compound, source, volume of the unit cell [Å³]
"CaTa4O11 (P6322, Z = 2, powder, Guinier X-ray diffraction)", experimental, 410
"ErFe4Cu3O12 (Pn-3, Z = 2, 100 K, diffraction)", experimental, 387.9
"PbSe (rock salt, Fm-3m, 8 atoms per cell, 298 K)", experimental, 231.5
"CrP3O9 (P21/c, 52 atoms per cell, diffraction)", experimental, 756.9
"ZnO (wurtzite, P63mc, 4 atoms per cell, ceramic, synchrotron powder XRD)", experimental, 47.67
"ReAgO4 (I41/a, Z = 4, 297 K, diffraction)", experimental, 340.4
"GeO2 (rutile type, P42/mnm, Z = 2)", experimental, 55.36
"Ca2GeN2 (P42/mbc, 40 atoms per cell)", experimental, 633.3
"Tb2Ge2O7 (Er2Ge2O7 type, P41212, Z = 4, X-ray powder diffraction)", experimental, 586.1
"Ta (beta-Ta, tetragonal sigma-phase type, P-421m, 30 atoms per cell, single crystal, 293 K, single-crystal XRD)", experimental, 553.3
"H2O (Cmc21, Z = 8, diffraction)", experimental, 257.2
"TbB12 (UB12 type, Fm-3m, 52 atoms per cell, X-ray powder diffraction)", experimental, 423.4